Calculated properties

When Sr6La3Cu3Ti3O20 in Cm is calculated with r²SCAN, the T_MFA is 629 K, the θCW is -449 K, the magnon bandwidth is 432 meV and the maximum magnon velocity v_max is 170 km s⁻¹.
When electron carriers in Y2Si(PO4)2(P2O7) in P21212 is calculated with HSE06 + SOC, the peak τ-scaled power factor σS²/τ at 300 K is 3.0 ×10¹⁰ W/(m K² s), the peak τ-scaled power factor σS²/τ at 600 K is 8.1 ×10¹⁰ W/(m K² s) and the peak τ-scaled power factor σS²/τ at 900 K is 14 ×10¹⁰ W/(m K² s).
We ran r²SCAN+rVV10 on MnS2 in R-3m and found that its atomic volume is 20.1 Å³/atom. Experiment gives MnS2 (Pa-3) a volume of 18.76 Å³/atom (diffraction).
When CaGa2Ge2 in P-3m1 is calculated with r²SCAN, the enthalpy of formation is -0.37 eV per atom.